Compound	Symmetry	System	experimental value	Functional	Remark	Result
CoAsS	Pmn21	-	-	DFT-r2SCAN	-	rms displacement along one axis at 0 K (Co) 0.035 Å; rms displacement along one axis at 0 K (As) 0.035 Å; rms displacement along one axis at 0 K (S) 0.042 Å
GaAl4P2As3	I-4m2	-	-	r2SCAN+D3(BJ)	-	computed band gap 1.79 eV
Ni5Ir4Si4	I4/m	-	-	DFT-r2SCAN	-	permittivity at 633 nm (ε1) -4.1; permittivity at 633 nm (ε2) 22
Sc3BC3	P4/mmm	-	-	PET-OMAD-S (machine-learned potential)	-	formation energy -0.58 eV/atom
GaAl4PSb4	R3m	biaxially strained by +2% in the (0001) plane	-	DFT-r2SCAN	-	lowest optical phonon at the zone centre (negative if imaginary) 39.79 cm⁻¹
Ta3SiC2	P63/mmc	-	-	DFT-r2SCAN	-	bulk modulus 265 GPa
K2P3	Fmmm	-	-	r2SCAN + spin-orbit coupling	The undoped crystal's own electrons and holes change the coefficient by 10 μV/K or more up to 10¹⁸ per cm³ at 900 K, and the second set's often at heavier doping and lower temperature too. Those values hang on the gap, and on giving electrons and holes the same relaxation time. r2SCAN usually makes a gap too narrow. HSE06 gives these bands a gap of 1.28 eV	undoped conductivity over relaxation time (a, 600 K) 0.00059 ×10¹⁸ per Ω m s; undoped conductivity over relaxation time (a, 900 K) 0.023 ×10¹⁸ per Ω m s; undoped conductivity over relaxation time (b, 600 K) 0.00065 ×10¹⁸ per Ω m s; undoped conductivity over relaxation time (b, 900 K) 0.023 ×10¹⁸ per Ω m s; undoped conductivity over relaxation time (c, 600 K) 0.00081 ×10¹⁸ per Ω m s; undoped conductivity over relaxation time (c, 900 K) 0.023 ×10¹⁸ per Ω m s
rock-salt PbSe	-	Y replacing Pb (YPb), 1 out of 16	undoped PbSe (Fm-3m): band gap = 0.27 eV (powder, diffuse reflectance)	DFT-HSE06	-	computed widest gap near the Fermi level 0.889 eV; computed gap between filled and empty levels 0.000 eV